HfSnS4 (space group P2/m, No. 10), two-dimensional (2D) nanosheet, 1 monolayer by PET-MAD-S 1.6+D3(BJ) (machine-learned potential) -> cleavage energy 0.3 J/m2
TiCu (space group P4/mmm, No. 123), cell parameters taken from MoCu by vdW-DF-cx -> magnetic moment 0.0 μB/atom
Fe2O3 (space group Cm, No. 8) by PBE+U -> density 4.61 g/cm³ [experiment: Fe2O3 (haematite, R-3c): density 5.2 g/cm³]
Sc3Ir4In (space group Im-3m, No. 229) by r²SCAN -> formation energy -0.9 eV/atom
SiC (space group P3m1, No. 156), at 7.5 GPa by GGA-PBEsol -> lowest optical phonon at the zone centre (negative if imaginary) 163.3 cm⁻¹, mean lattice thermal conductivity at 300 K 494.6 W/(m K), lattice thermal conductivity across the c axis at 300 K 530.4 W/(m K), lattice thermal conductivity along the c axis at 300 K 423.1 W/(m K), mean lattice thermal conductivity at 300 K with a single isotope of each element 568.3 W/(m K) [experiment: SiC (4H, P63mc) at ambient pressure: thermal conductivity 4.9 W/(cm K) (300 K); SiC (6H, P63mc) at ambient pressure: thermal conductivity 273 W/(m K) (single crystal, along c, 300 K, semi-insulating); SiC (hexagonal α, P63mc) at ambient pressure: thermal conductivity 490 W/(m K) (single crystal, in the basal plane, 298 K)]
V3Mn2 (space group P4/nmm, No. 129) by r²SCAN -> formation energy -0.1 eV/atom
MnCoB2 (space group P21/m, No. 11) by SevenNet-l3i5 (machine-learned potential) -> lowest optical phonon at the zone centre (negative if imaginary) 178.8 cm⁻¹
AgCu2Sb (space group P-6m2, No. 187) by PET-OMat-S (machine-learned potential) (remark: without LO-TO splitting) -> highest zone-center phonon 226 cm-1
Ba5Pd4As4 (space group Immm, No. 71) by r²SCAN -> magnetic moment 0.0 μB/atom
BeTe (space group Pm-3n) by r²SCAN -> density 4.00 g/cm³, energy above competing phases 202 meV/atom, cohesive energy 3.30 eV/atom [experiment: BeTe (F-43m): cohesive energy 661 kJ/mol (heats of formation); BeTe (zincblende, F-43m): density 5.09 g/cm³ (calculated density)]
AgNi2Sn (space group Fm-3m, No. 225) by MACE-MPA-0 (machine-learned potential) -> lowest optical phonon at the zone centre (negative if imaginary) 129.8 cm⁻¹
CaLu2HfO6 (space group Pc) by r²SCANh -> magnetic moment 0.0 μB/atom
LaZrF7 (space group P21, No. 4) by r²SCAN -> volume 17 Å³/atom
MgAuSb (space group F-43m, No. 216) by DFT-LDA -> volume 22 Å³/atom
LiCaN (space group Pnma) by HSE -> calculated least direct gap 2.40 eV
NaBCNH3 (space group P-3m1, No. 164) by HSE (remark: without LO-TO splitting) -> highest zone-center phonon 2509 cm-1
ScZrTaV (space group Pmm2), +0.75% biaxial strain in the (001) plane by GGA-PBEsol -> longest distance from V to its first shell of neighbours 3.384 Å, strain normal to the (001) plane -0.744 %
TiOS (space group Pmmn, No. 59) by GGA-PBE -> density 2.99 g/cm³, energy above competing phases 88 meV/atom, cohesive energy 5.91 eV/atom
spinel HgAl2S4 by r²SCAN -> density 4.63 g/cm³, energy above competing phases 19 meV/atom, cohesive energy 3.75 eV/atom [experiment: density 4.68 g/cm³ (spinel, metastable high-pressure phase, X-ray density)]
Sc3PS3 (space group Pmmm) by r²SCAN+rVV10 -> density 3.07 g/cm³, energy above competing phases 42 meV/atom, cohesive energy 5.66 eV/atom, states at Fermi level 0.01 per eV per atom
Ru2PtNi (space group P4/mmm, No. 123), +2.4% strain along the [100] axis, no transverse cell relaxation by r²SCAN+rVV10 -> calculated band gap 0.0 eV
NiAs-type VP (space group P63/mmc, No. 194) by r²SCAN -> density 4.86 g/cm³, energy above competing phases -69 meV/atom, cohesive energy 4.95 eV/atom, states at Fermi level 0.38 per eV per atom [experiment: density 4.7 g/cm³ (hexagonal)]
Ir2PtNiSi4 (space group Pm, No. 6), under biaxial strain of -3% in the (100) plane, other dimensions fixed by AM05 -> calculated band gap 0.0 eV
Li3Al2H8(BH4) (space group Cmc21, No. 36) by r²SCAN -> density 0.71 g/cm³, cohesive energy 2.80 eV/atom
TlSbS2 (space group C2/c) by HSE -> calculated band gap 1.3 eV [experiment: TlSbS2 (P-1): band gap 1.42 eV (thermal gap, conductivity vs temperature)]
ZrNBr (space group I-4m2) by r²SCAN+rVV10 -> volume 21 Å³/atom [experiment: ZrNBr (Pmmn): volume 21.37 Å³/atom (diffraction)]
CHAsO (space group Pmn21, No. 31) by optB86b-vdW -> density 4.08 g/cm³, energy above competing phases 559 meV/atom
Ag3Sn (space group Pm-3m, No. 221) by GGA-PBE -> formation energy 0.0 eV/atom [experiment: Ag3Sn (Pmmn): formation enthalpy -18.76 kJ/mol (298.15 K, solid-state EMF at 327-427 K)]
MoSTe, two-dimensional (2D) nanosheet, bilayer, 0° twist, Te atop Mo by PBE+D3(BJ) (remark: doubtful) -> work function 5.9 eV
Li3LuI6 (space group C2, No. 5) by r²SCAN+rVV10 -> formation energy -1.4 eV/atom
Cu2O (space group Pn-3m, No. 224), under biaxial strain of +1% in the (001) plane, other dimensions fixed by RPBE -> calculated band gap 0.5 eV [experiment: unstrained Cu2O (cuprite, Pn-3m): band gap 2.1 eV]
2H-SnS2, under biaxial strain of -3% in the (0001) plane, other dimensions fixed by HSE -> calculated band gap 2.0 eV [experiment: unstrained SnS2 (hexagonal, P-3m1): band gap 2.3 eV]